r2SCAN+rVV10 gives P6/mmm MgB2(0001) on P-3m1 SnSe2(0001), fit 2 (remark: this method failed a lab check: work of separation) a work of separation of 2.05 J/m².
HSE06 gives ZnSiN2 [P41212] a computed least direct gap of 4.29 eV.
r²SCAN predicts that Sr₃TbRhO₆ [R3̄c] has a field gradient Vzz (O) of 8.11 ×10²¹ V/m², a field gradient's asymmetry (O) of 0.18, a quadrupole coupling size (O) of 5.02 MHz and a highest NQR line (O) of 1.50 MHz.
As measured, Ag3CuS2 (room-temperature tetragonal, I41/amd) has a band gap of 1.05 eV (powder, 300 K, diffuse reflectance). LDA gives Ag3CuS2 [I41/a] a computed smallest direct gap of 1.042 eV.
r2SCAN+rVV10 predicts that NaH2ICl8 [C2/m] has an electron effective mass of 2.10 m_e.
r²SCAN predicts that Ca2Ir3Ga5 [Ibam] has a unscreened plasma energy of free electrons of 2.50 eV, a least unscreened plasma energy over polarisations of 2.30 eV, a lowest plasmon of 14.72 eV, a sunlight absorbed by an opaque piece of 49 %, a daylight through a 10 nm film of 29 % and a width of hyperbolic range of 0.00 eV.
r²SCAN predicts that a (110) slab of rutile VO₂ (12.8 Å film) has a surface energy of 0.34 J/m2.
MACE-MPA-0 (machine-learned potential) predicts that Ba₂Zn₃ [R3̄m] has an elastic constant C44 of 13.59 GPa, a Poisson's ratio (Hill average) of 0.326, a longitudinal speed of sound in a polycrystal of 2.458 km/s, a transverse speed of sound in a polycrystal of 1.248 km/s and an elastic Debye temperature of 128.2 K.